DFT results

B3LYP gives AsSeI (P2_1/c) (after r2SCAN+rVV10 structural relaxation) (remark: it relaxed far from the starting structure) a calculated minimum direct band gap of 2.52 eV.
HSE predicts that Ba2CrO3Cl (P4/nmm) has a calculated minimum direct band gap of 3.36 eV.
HSE gives K3Nd2ErO6 (C2/m) (remark: 4f levels left out) a calculated minimum direct band gap of 5.33 eV.
DD-r²SCANH with spin-orbit coupling predicts that pyrochlore Y2Ti2O7 (Fd-3m) (on the r2SCAN structure) has a calculated minimum direct band gap of 4.96 eV.
HSE gives CsNaOsO4 (I-4) a calculated minimum direct band gap of 2.63 eV, a calculated electronic band gap Eg with SOC included of 2.55 eV and a calculated lowest direct energy gap with spin–orbit effects of 2.62 eV.
HSE predicts that C14H28CoN2O12 (P-1) has a calculated minimum direct band gap of 4.15 eV.
HSE predicts that Cs2GeB4S9 (C2) has a calculated minimum direct band gap of 3.33 eV and a calculated electronic band gap Eg with SOC included of 3.17 eV.
GW (G0W0@r²SCAN) predicts that alpha-molybdenum ditelluride has a calculated minimum direct band gap of 1.28 eV, a quasiparticle renormalization factor Z at the VBM of 0.73, a quasiparticle renormalization factor Z at the CBM of 0.74, a calculated electronic band gap Eg with SOC included of 1.05 eV and a calculated lowest direct energy gap with spin–orbit effects of 1.20 eV. Experiment gives it a smallest direct gap of 1.03 eV (room-temperature photoluminescence) and a band gap of 0.83 eV (2H hexagonal).
HSE gives half-Heusler NbCoSn a calculated minimum direct band gap of 1.68 eV.
HSE gives K3CeCl6 (R-3) a calculated minimum direct band gap of 4.87 eV.
r²SCAN+rVV10 predicts that C12H12ClN3O5 (P-1) has a calculated minimum direct band gap of 2.13 eV.
HSE predicts that NdGd3Ge4O14 (R-3m) (remark: 4f levels left out) has a calculated minimum direct band gap of 4.89 eV.
HSE gives CsRb2AuO (P4/mmm) a calculated minimum direct band gap of 0.87 eV, a calculated electronic band gap Eg with SOC included of 0.67 eV and a calculated lowest direct energy gap with spin–orbit effects of 0.81 eV.
HSE predicts that ordered WSe0.5S1.5 (Pnma) has a calculated minimum direct band gap of 2.06 eV and a calculated electronic band gap Eg with SOC included of 1.64 eV.
r²SCAN gives Mg4B2S6O25 (P-3) a calculated minimum direct band gap of 6.97 eV.
r²SCAN predicts that TmY2N3 (P-3m1) (remark: 4f levels left out) has a calculated minimum direct band gap of 0.99 eV.
HSE predicts that YAcO2S (P4mm) has a calculated minimum direct band gap of 4.57 eV, a calculated electronic band gap Eg with SOC included of 4.29 eV and a calculated lowest direct energy gap with spin–orbit effects of 4.42 eV.
r²SCAN predicts that TlAlO2 (Fd-3m) has a calculated minimum direct band gap of 2.88 eV and a calculated electronic band gap Eg with SOC included of 2.01 eV.
HSE predicts that SiS2 (P21/c) has a calculated minimum direct band gap of 4.28 eV and a calculated electronic band gap Eg with SOC included of 4.28 eV.
r²SCAN gives ordered W0.5Mo0.5N2 (P-6m2) a calculated minimum direct band gap of 1.23 eV.
HSE predicts that ordered In2.5Al0.5Cl4 (F-43m) has a calculated minimum direct band gap of 4.00 eV and a calculated electronic band gap Eg with SOC included of 3.76 eV.
r²SCAN+rVV10 gives C12H16O3 (P21) a calculated minimum direct band gap of 4.18 eV.
HSE06+D3 gives pyrite-type osmium diselenide a calculated minimum direct band gap of 0.89 eV.
HSE predicts that Y4(Te4O10)(SO4)4 (P-1) has a calculated minimum direct band gap of 5.13 eV, a calculated electronic band gap Eg with SOC included of 5.10 eV and a calculated lowest direct energy gap with spin–orbit effects of 5.10 eV.